{"formula": "HoScO3", "sg": "Cm", "measured": "HoScO3 (Pnma): optical gap 5.95 eV (extrapolated as a direct gap, at an unstated temperature, by spectroscopic ellipsometry, on a film)", "xc": "hybrid DFT (HSE06)", "remark": "4f levels left out", "calculated minimum direct band gap [eV]": 5.49}
{"formula": "tetragonal Al4NaAs3Te2", "sg": "#119", "xc": "HSEsol", "calculated minimum direct band gap [eV]": 1.78, "calculated density [g/cm3]": 3.82}
{"formula": "Na4BiGaO6", "sg": "C2", "xc": "hybrid DFT (HSE06)", "calculated minimum direct band gap [eV]": 3.41, "calculated density [g/cm3]": 5.46, "E_compound − E_competing phases [meV atom⁻¹]": 22}
{"formula": "hexagonal ordered W0.5Mo0.5SeS", "sg": "#187", "measured": "W0.5Mo0.5SeS (alloy, P63/mmc): optical gap 1.74 eV (nanostructure, UV-Vis absorbance)", "xc": "hybrid DFT (HSE06)", "calculated minimum direct band gap [eV]": 1.46}
{"formula": "orthorhombic MnCdO3", "sg": "#62", "xc": "DFT-PBE", "calculated minimum direct band gap [eV]": 0.74}
{"formula": "monoclinic MnBe2O3", "sg": "#9", "xc": "hybrid DFT (HSE06)", "calculated minimum direct band gap [eV]": 4.63}
{"formula": "Rb2HfF6", "sg": "P-3m1", "xc": "hybrid DFT (HSE06)", "calculated minimum direct band gap [eV]": 9.55}
{"formula": "PbLu2O4", "sg": "Cmcm", "xc": "hybrid DFT (HSE06)", "calculated minimum direct band gap [eV]": 3.57}
{"formula": "NaCuSe", "sg": "P4/nmm", "xc": "hybrid DFT (HSE06)", "calculated minimum direct band gap [eV]": 1.22}
{"formula": "CsAgCl2", "sg": "Cmcm", "xc": "hybrid DFT (HSE06)", "calculated minimum direct band gap [eV]": 4.24}
{"formula": "pyrite-type RuTe2", "xc": "hybrid DFT (HSE06)", "calculated minimum direct band gap [eV]": 1.02}
{"formula": "cubic PdCs2F6", "sg": "#225", "xc": "hybrid DFT (HSE06)", "calculated minimum direct band gap [eV]": 4.68}
{"formula": "RbKTe2", "sg": "P-62m", "xc": "hybrid DFT (HSE06)", "calculated minimum direct band gap [eV]": 1.69}
{"formula": "Cs2CdMn2S4", "sg": "P42/nnm", "xc": "hybrid DFT (HSE06)", "calculated minimum direct band gap [eV]": 3.51}
{"formula": "SrBe3O4", "sg": "P-62c", "xc": "hybrid DFT (HSE06)", "calculated minimum direct band gap [eV]": 5.72}
{"formula": "monoclinic Bi2Ba2O5", "sg": "#11", "xc": "hybrid DFT (HSE06)", "calculated minimum direct band gap [eV]": 3.30, "calculated density [g/cm3]": 6.54, "E_compound − E_competing phases [meV atom⁻¹]": -29}
{"formula": "cubic TaRb3S4", "sg": "#217", "xc": "HSEsol", "calculated minimum direct band gap [eV]": 3.52, "calculated density [g/cm3]": 3.68, "E_compound − E_competing phases [meV atom⁻¹]": 52}
{"formula": "rhombohedral PbCO3", "sg": "#160", "measured": "PbCO3 (Pnma): band gap 4.4 eV", "xc": "hybrid DFT (HSE06)", "calculated minimum direct band gap [eV]": 4.95}
{"formula": "half-Heusler PdScSb", "xc": "hybrid DFT (HSE06)", "calculated minimum direct band gap [eV]": 1.44}
{"formula": "orthorhombic ZnBaO2", "sg": "#63", "xc": "hybrid DFT (HSE06)", "calculated minimum direct band gap [eV]": 2.86}
{"formula": "triclinic Li2Fe2S2O8F3", "sg": "#1", "xc": "r2SCAN+U", "calculated minimum direct band gap [eV]": 2.24}
{"formula": "Rb2NaOsO6", "sg": "Fmm2", "xc": "DFT (r2SCAN)", "calculated minimum direct band gap [eV]": 1.50}
{"formula": "tetragonal K2SeBr2Cl4", "sg": "#87", "xc": "HSEsol", "calculated minimum direct band gap [eV]": 3.30, "calculated density [g/cm3]": 3.01, "E_compound − E_competing phases [meV atom⁻¹]": 2}
{"formula": "hexagonal SmCsO2", "sg": "#194", "xc": "hybrid DFT (HSE06)", "remark": "4f levels left out", "calculated minimum direct band gap [eV]": 4.32}
{"formula": "orthorhombic ordered Ba0.5Sr0.5CeO3", "sg": "#31", "xc": "hybrid DFT (HSE06)", "calculated minimum direct band gap [eV]": 4.17}
{"formula": "rhombohedral Re2BaO8", "sg": "#148", "xc": "hybrid DFT (HSE06)", "calculated minimum direct band gap [eV]": 5.76}
{"formula": "hexagonal Sb2Se3", "sg": "#186", "measured": "Sb2Se3 (phase not stated): smallest direct gap 1.17 eV (polycrystal, stoichiometric)", "xc": "r2SCAN+rVV10", "calculated minimum direct band gap [eV]": 0.52}
{"formula": "zircon-type YAsO4", "xc": "hybrid DFT (HSE06)", "calculated minimum direct band gap [eV]": 6.11}
{"formula": "rhombohedral PbKF3", "sg": "#161", "xc": "HSE06+D3", "calculated minimum direct band gap [eV]": 5.71, "calculated density [g/cm3]": 5.30, "E_compound − E_competing phases [meV atom⁻¹]": 16}
{"formula": "triclinic K2SbCl6", "sg": "#2", "xc": "HSEsol", "calculated minimum direct band gap [eV]": 1.22, "calculated band-gap energy (incl. SOC) [eV]": 1.08, "calculated density [g/cm3]": 2.54, "E_compound − E_competing phases [meV atom⁻¹]": 13}
{"formula": "orthorhombic NbAgRb2Te4", "sg": "#70", "xc": "hybrid DFT (HSE06)", "calculated minimum direct band gap [eV]": 1.91, "calculated band-gap energy (incl. SOC) [eV]": 1.73}
{"formula": "monoclinic UCrO6", "sg": "#15", "xc": "r2SCAN+U", "calculated minimum direct band gap [eV]": 2.13}